Computed values

- amorphous arsenic-selenium (19 at.% As and 81 at.% Se): r2SCAN with HSE06's shift (remark: a learned potential made the glass) optical constant n at 1550 nm 2.748
- CeIn3 in Pm-3m: BLYP spin moment at the Ce site 0.97 Bohr magnetons; vs observed: ordered moment 0.5 μB (cubic AuCu3 type, for Ce, neutron diffraction)
- ScZn2Al in Ama2: DFT-r2SCAN absorption cross section per unit volume of a small sphere in water from 400 to 700 nm 16 μm²/μm³, absorption cross section per unit volume of a small sphere in water from 700 to 1350 nm 4.7 μm²/μm³
- GeSb2O5 in Cmc2_1: PBE0 calculated minimum direct band gap 4.36 eV, mass per unit volume 5.58 g/cm3, E_hull (compound itself excluded from the hull) 64 meV/atom
- IrGe2 in P2/m, (101) surface: DFT-r2SCAN surface energy γ 1.13 J/m2
- aluminum antimonide/In0.125Al0.0625Ga0.8125Sb interface on a (001) GaSb substrate: HSE06 + spin-orbit coupling Ec(second layer) - Ec(first layer) -0.450 eV, Ev(first layer) - Ev(second layer) -0.467 eV, calculated energy gap of the first layer 1.456 eV, calculated energy gap of the second layer 0.539 eV
- HfTi2Fe3Al6 in Imm2: DFT-PBEsol highest Γ-point phonon frequency of the simulation cell 420.5 cm-1
- Mg3Ni4Pd2Sb3 in Imm2: DFT-r2SCAN D(E) averaged from about 0.4 eV below to about 0.4 eV above EF 0.404 states/eV per atom, highest Γ-point phonon frequency of the simulation cell 280.4 cm-1, ΔE_mix vs. Fm-3m MgPd2Sb and Fm-3m MgNi2Sb 26.25 meV/atom
- MnFe2Co3 in P4/mmm, +1.2% biaxial strain in the (110) plane: DFT-r2SCAN cell parameter a 2.849 angstrom, c lattice constant 8.658 angstrom, mass per unit volume 8.116 g/cm3, average nearest-neighbor distance ⟨dNN⟩ 2.441 angstrom, shortest Co–neighbor distance in the first coordination shell 2.419 angstrom, maximum distance from Co to its first-shell neighbors 3.044 angstrom
- Na2PuSbSe4 in P2/m: r2SCAN+rVV10 EFG Vzz (Sb) 2.15 ×10²¹ V/m², quadrupole asymmetry parameter for antimony 0.98, Sb quadrupolar coupling magnitude 28.2 MHz, max. NQR freq. (Sb) 7.49 MHz
- PdGeS in Pca2_1, hole-type charge carriers: r2SCAN + spin-orbit coupling (remark: The undoped crystal's own electrons and holes change the coefficient by 10 μV/K or more up to 10¹⁸ per cm³ at 300 K, up to 10¹⁹ at 600 K and up to 10²⁰ at 900 K, and the second set's often at heavier doping and lower temperature too. Those values, of which some even have their sign reversed, hang on the gap, and on giving electrons and holes the same relaxation time. r2SCAN usually makes a gap too narrow. HSE06 gives these bands a gap of 0.46 eV) largest ratio of power factor to scattering time at 300 K with a thermopower of at least 100 μV/K in magnitude 11 ×10¹⁰ W/(m K² s)
- LaTh3Se4 in Cmmm: r2SCAN+rVV10 calculated Eg (with SOC) 0.00 eV
- Zr2Pd5Pt5 in C2/m: DFT-r2SCAN average Bader volume of Zr 11.7 Å3, average Bader volume of Pd 15.4 Å3, average Bader volume of Pt 18.0 Å3
- TaTi3V6W2 in R-3m, ordered, space group R-3m, 50% unlike pairs: DFT-r2SCAN D(E) averaged from about 0.4 eV below to about 0.4 eV above EF 1.520 states/eV per atom, ΔE vs. R3m order 0.209 meV/atom
- AgNbS3 in P2_1/m: r2SCAN+D3(BJ) atomic volume 19.6 Å^3/atom
- ordered ZnS0.4Se0.2Te0.4 in Cm, (001) in-plane biaxial strain of +1%: DFT-HSE06 lowest optical-branch frequency at the BZ center (negative for an imaginary mode) 53.72 cm-1
- BaGa2Sn2 in I4/mmm: DFT-r2SCAN E_form -0.41 eV/atom
- MgBeGe2P4 in I-4, (110) in-plane biaxial strain of +2%: DFT-PBEsol lowest optical-branch frequency at the BZ center (negative for an imaginary mode) 113.1 cm-1
- ScZr2Bi in Cmcm: Eliashberg theory (on r2SCAN's linear response, with PBEsol's spin-orbit correction) electronic heat capacity coefficient calculated with r2SCAN, after any correction for spin-orbit interaction 13.32 mJ/(mol K²), superconducting transition temperature from anisotropic Eliashberg theory in r2SCAN, including any correction for spin-orbit coupling 1.2 K, dimensionless e-ph coupling constant 0.48, isotropic Eliashberg Tc 0.9 K, clean-limit London penetration depth (r2SCAN, with any spin-orbit correction) 96 nm, intrinsic coherence length ξ0 (r²SCAN, SOC-corrected where applicable) 256 nm
- hexagonal ruthenium(0001)/rhombohedral barium titanate (11-20): r2SCAN+rVV10 shortest distance across the interface 2.02 angstrom, dipole potential step across the interface 1.54 eV
- ZnCN2 in R-3m: DFT-r2SCAN optical absorption threshold at 10 per micron 4.481 eV, reflectance at 589 nm 15.08 %, real refractive index (589 nm) 2.270, k (589 nm) 0.000, real refractive index (193 nm) 1.972, k (193 nm) 1.344
- Zr3C2Sb in P63/mmc: DFT-r2SCAN L* 77, CIELAB a* 6, CIELAB yellow-blue coordinate b* 9, C* 11
- TbCuIn in P-62m: DFT-r2SCAN Cu–In nearest-neighbor distance 2.72 angstrom, Tb–Cu nearest-neighbor distance 2.98 angstrom
- MnFe2PtNi2 in Pm, substitutional lithium impurity at the nickel site (LiNi) (next to 6 Fe, 2 Mn, 3 Ni and 1 Pt), 25% Li substitution: DFT-PBEsol D(E) averaged from about 0.4 eV below to about 0.4 eV above EF 0.939 states/eV per atom, spin polarisation near the Fermi level -19.58 %, maximum spin magnetic moment on a single atom 3.237 Bohr magnetons